Formula	Symmetry	Case	Theory	Remark	Result	observed
ZrTa5Ru6	P2/m	-	PET-MAD-S 1.6 (machine-learned potential)	-	frequency of the lowest Γ-point optical mode (negative values denote imaginary frequencies) 65.52 cm^-1	-
Pm-3m NbIr3(110) on C2/m Al2O3(100)	-	-	r2SCAN+rVV10	this method failed a lab check: work of separation	work of interfacial separation 1.45 J/m²	-
NiRuZnGe	Pmmm	-	r2SCAN meta-GGA	-	principal component of the electric field gradient at the germanium site -7.85 ×10²¹ V/m²; asymmetry parameter of the electric field gradient at Ge 0.55; size of the Ge NMR quadrupolar coupling CQ 37.2 MHz; highest-frequency Ge NQR line 6.05 MHz	-
Rh4Pt5Zn	P4/mmm	-	HSE06 hybrid DFT	-	computed VBM–CBM gap 0.00 eV	-
Li2HgSiO4	Pmn21, #31	-	evGW0	-	computed VBM–CBM gap 4.05 eV	-
Y2Pt2Si	C2/c, #15	-	r2SCAN meta-GGA	-	formation enthalpy -1.21 eV atom⁻¹	-
KBa3US6	R-3c, #167	-	r2SCAN+rVV10	-	absolute value of the spin moment μS at the U site (SOC included) 1.09 Bohr magnetons	-
Ca3P2S8	P-3m1	-	r2SCAN meta-GGA	-	3p orbital population per P atom (occupied states) 2.8; 3p orbital population per S atom (occupied states) 4.8; occupied S 3p band centre relative to the VBM -2.66 eV	-
Fr2AgAuCl6	I4/mmm, #139	-	r2SCAN+rVV10 shifted to the HSE06 gap	-	E_onset (direct absorption, α = 10/μm) 1.30 eV; ideal solar cell efficiency for a 0.5 μm thick absorber with direct absorption only 30.1 %	-
EuPO4	P21/c, #14	-	r2SCAN meta-GGA	-	band gap pressure coefficient 23.3 meV/GPa; computed dE_g/d ln V -2.68 eV; computed volume deformation potential of the minimum direct band gap -2.73 eV; logarithmic derivative of the magnetic moment with respect to volume 0.19; K 115 GPa	bulk modulus = 127 GPa (polycrystal)
CoPS	Pca21, #29	-	r2SCAN meta-GGA	doubtful	mh* (harmonic average over directions) 0.505 mₑ	-
RbNbO(SO4)2	Pnma, #62	-	r2SCAN meta-GGA	-	size of the Nb NMR quadrupolar coupling CQ 40.7 MHz; highest-frequency Nb NQR line 6.56 MHz	-
Sr6BiAl(BO3)6	R-3, #148	-	r2SCAN meta-GGA	-	pressure shift rate of the highest-frequency vibrational mode 6.6 cm-1/GPa; Grüneisen parameter of the highest-frequency mode 0.43; minimum mode Grüneisen parameter for frequencies at or above 50 cm-1 -0.1; volumetric elastic modulus 87 GPa	-
Li3Co4Ni3Ga8	Cmmm, #65	-	r2SCAN meta-GGA	the magnetic order is undecided	net spin moment 0.00 μB/atom	-
ScZrP2	R-3m, #166	-	DFT (PBEsol)	-	θD from elastic constants 513.1 K	-
LiCaP	Pnma	(112) surface	r2SCAN meta-GGA	-	γ_surf 0.97 J/m²	-
VRhAs	Pnma, #62	neutral rhodium-site vacancy, Rh-rich conditions	r2SCAN meta-GGA	-	defect formation enthalpy ΔHf 1.51 eV	-
LiZn2InO4	I-42m, #121	-	DFT (PBEsol)	-	bulk modulus B0 104 GPa	-
YNiZn4	P-6m2, #187	-	OFR2	-	volume per atom 15.5 Å³ per atom	-
LaPS	Pnma	-	r2SCAN meta-GGA	-	one-dimensional r.m.s. amplitude of vibration of lanthanum atoms at 298 K 0.076 Å; one-dimensional r.m.s. amplitude of vibration of phosphorus atoms at 298 K 0.092 Å; one-dimensional r.m.s. amplitude of vibration of sulfur atoms at 298 K 0.082 Å	-
Tl4TiS4	P21/c, #14	-	r2SCAN+rVV10 shifted to the HSE06 gap	-	n(589 nm) nearly ⊥ ab 2.91; RI at 589 nm (vibration direction 5° from a) 3.02; index of refraction along b at a wavelength of 589 nm 3.06	-
Ti4NiC2	Cmcm, #63	(130)-oriented surface, outermost layer TiNi, subsurface 2 Ti	r2SCAN meta-GGA	-	γ_surf 2.11 J/m²	-
ZnPuCl6	P-31m, #162	-	r2SCAN+rVV10	-	mean Bader charge on zinc atoms 1.21 e; mean Bader charge on plutonium atoms 2.24 e; mean Bader charge on chlorine atoms -0.57 e	-
tetragonal Fe2B	I4/mcm, #140	neutral boron-site vacancy, B-rich conditions	r2SCAN meta-GGA	-	formation energy without structural relaxation 1.78 eV; change in total magnetic moment 1.4 Bohr magnetons	-